First-principles data

BaMg2Sb2 (001) in I4/mmm (half a layer of Ba termination above Sb) was studied in r2SCAN+rVV10, where its scalar surface stress ½ Tr f (positive if tensile) equals -0.8 N/m.
Mg7Ag2Zn2 in Imm2 was studied in r2SCAN, where its width of the photon-energy range with hyperbolic dispersion equals 0.00 eV and its mean ε2 over 800–2500 nm (interband only, no Drude term) equals 62.
Within r2SCAN+rVV10, melt-quenched amorphous BCN (atomic ratio B:C:N = 60:10:30, 2.279 g/cm3) (remark: a learned potential made the glass) is found to have an ε∞ of 6.97 and an εs of 10.0.
Within r2SCAN+rVV10 shifted to the HSE06 gap, C5H6Br2N2O2 in Pnma is found to have a refractive index along the a axis at 589 nm of 1.89, a refractive index at 589 nm for light polarized along b of 1.56 and a c-axis refractive index at 589 nm of 1.84.
Ca4Ti4O11 in P1 was studied in HSE06, where its theoretical electronic band gap equals 0.61 eV.
Zr3SnO8 in I-42m was studied in r2SCAN, where its average Bader volume of Zr equals 9.9 Å^3, its average Bader volume of Sn equals 10.2 Å^3 and its average Bader volume of O equals 12.1 Å^3.
N-type conduction in SrMg2CrN4 in Pmn2_1 was studied in r2SCAN with spin–orbit coupling, where its Seebeck coefficient at 600 K and a carrier concentration of 1e+18 cm⁻³ equals -802 μV/K, its Seebeck coefficient at 600 K and a carrier concentration of 1e+19 cm⁻³ equals -604 μV/K, its Seebeck coefficient at 600 K and a carrier concentration of 1e+20 cm⁻³ equals -405 μV/K and its Seebeck coefficient at 600 K and a carrier concentration of 1e+21 cm⁻³ equals -210 μV/K.
LuSeF in P4/nmm was studied in PBEsol, where its mean atomic volume equals 16.4 Å³ per atom.
TaPd3Au2 in Cmmm was studied in r2SCAN, where its shear elastic modulus equals 69.6 GPa, its Young modulus equals 186 GPa, its Poisson's ratio equals 0.34, its ρ equals 15.5 g/cc, its bulk modulus −V(∂P/∂V) equals 192 GPa and its A^U equals 0.42.
YGe2 in I4/mmm was studied in PET-OMAD-S (machine-learned potential), where its ΔHf equals -0.47 eV per atom.
Within r2SCAN+rVV10 with HSE06 band edges, monolayer PdS2 supported on Ti(0001) (remark: the sheet didn't stay whole; this method failed a lab check: a barrier's change between two contacts, against spectra) is found to have an Ec − EF at the interface of 1.34 eV and an EF − Ev at the interface of 0.897 eV.
boron nitride (BN) in P6_3/mmc was studied in r2SCAN, where its mean atomic volume equals 9.3 Å³ per atom. Experimentally, BN (P63/mmc) has a volume of 9.04 Å³/atom (diffraction).
Within r2SCAN, CsZn4(BO3)3 in P2/c is found to have a hole effective mass perpendicular to the bc plane of 2.4 m_e, a hole effective mass along the b axis of 4.2 m_e and a hole mass parallel to the c-axis of 21 m_e.
Y3Au4Si4 in Immm was studied in r2SCAN, where its plasma frequency equals 2.81 eV, its RMS Fermi velocity equals 5.43 ×10⁵ m/s, its λ × ρ0 equals 37.8 ×10⁻¹⁶ Ω m², its lowest plasma frequency ωp equals 2.06 eV, its highest plasma frequency ωp in any direction equals 3.89 eV and its ρ × λ (best axis) equals 22.0 ×10⁻¹⁶ Ω m².
Mg2LaTaO6 in P2_1/c was studied in MACE-MPA-0+D3(BJ) (machine-learned potential), where its minimum optical phonon frequency ω_min at the Γ point (imaginary modes negative) equals -58.45 cm-1.
Within r2SCAN+rVV10, Pbcn W2C(010) on R3m InGaZnO4(11-20) is found to have a shortest interatomic distance across the interface of 1.96 Å and an interface dipole Δ of 0.70 eV.
Electrons in Sr2ZnSbN in P21/m was studied in HSE06 with spin–orbit coupling, where its peak τ-scaled power factor σS²/τ at 300 K equals 15 ×10¹⁰ W/(m K² s), its peak τ-scaled power factor σS²/τ at 600 K equals 31 ×10¹⁰ W/(m K² s) and its peak τ-scaled power factor σS²/τ at 900 K equals 43 ×10¹⁰ W/(m K² s).
CaAg3Sn3 in R-3 was studied in r2SCAN, where its plasma frequency equals 2.52 eV, its RMS Fermi velocity equals 5.45 ×10⁵ m/s, its λ × ρ0 equals 45.7 ×10⁻¹⁶ Ω m², its lowest plasma frequency ωp equals 2.32 eV, its highest plasma frequency ωp in any direction equals 2.61 eV and its ρ × λ (best axis) equals 42.9 ×10⁻¹⁶ Ω m².
Within HSE06, Pd6PtAu2 in C2/m is found to have a theoretical electronic band gap of 0.00 eV.
SnP4O11 in Cmce was studied in r2SCAN, where its ΔHf equals -2.12 eV per atom.
Within r2SCAN, ZrTi2 in Cmcm is found to have an imaginary part of the dielectric constant due to interband transitions at 3 eV of 16 and an imaginary part of the dielectric constant due to interband transitions at 5 eV of 7.9.
Within r2SCAN+rVV10, Fd-3m ScNi2(111) on P3121 GaPO4(0001) is found to have a shortest interatomic distance across the interface of 2.07 Å and an interface dipole Δ of -2.56 eV.
Within PBEsol, In2Al3PAs4 in I-4m2 (at 8 GPa) is found to have a minimum optical phonon frequency ω_min at the Γ point (imaginary modes negative) of 37.39 cm-1.
ε-indium sulfide (-1% uniaxial strain parallel to [11-20]) was studied in HSE06, where its theoretical Eg (direct) equals 1.711 eV, its E_strained − E_unstrained equals 0.596 meV per atom and its uniaxial stress σ (positive in tension) equals -0.833 GPa. As measured, unstrained In2S3 (β, I41/amd) has a smallest direct gap of 2.03 eV (300 K, optical).
Ag2Sc2SnS6 in C2/m was studied in r2SCAN, where its mean atomic volume equals 21.4 Å³ per atom.
Within TASK, Na2SrPbI6 in R3 is found to have a conduction-band effective mass of 1.93 m_e.
Within r2SCAN, PdGa6Ge2 in P-62m is found to have an absorption cross section per unit volume of a small sphere in water from 400 to 700 nm of 6.4 μm²/μm³ and an absorption cross section per unit volume of a small sphere in water from 700 to 1350 nm of 1.7 μm²/μm³.
Ba2PbUO6 in Fm-3m was studied in r2SCAN shifted to the HSE06 gap, where its direct-transition absorption coefficient α(589 nm) equals 0.00 per μm and its maximum theoretical PV efficiency for a 0.5-micrometer-thick absorber (direct absorption only) equals 0.8 %.
Within r2SCAN, Zr2IrCu in P2_1/m is found to have a Vzz(Cu) of 3.81 ×10²¹ V/m², an EFG asymmetry (Cu) of 0.63, a Cu quadrupolar coupling constant CQ (absolute value) of 20.3 MHz and a frequency of the uppermost Cu NQR line of 10.8 MHz.
Na3Sr3AsSb2 in P-62m (at 1.5 GPa) was studied in r2SCAN, where its ΔV/V equals -4.071 %.
Ho3Os in Pnma was studied in r2SCAN, where its minimum Ho–Os interatomic distance equals 2.71 Å.
Mobile holes (h⁺) in Sr3Se2S in Immm was studied in r2SCAN with spin–orbit coupling, where its Seebeck coefficient at 900 K and a carrier concentration of 1e+18 cm⁻³ equals 679 μV/K, its Seebeck coefficient at 900 K and a carrier concentration of 1e+19 cm⁻³ equals 482 μV/K, its Seebeck coefficient at 900 K and a carrier concentration of 1e+20 cm⁻³ equals 289 μV/K and its Seebeck coefficient at 900 K and a carrier concentration of 1e+21 cm⁻³ equals 133 μV/K.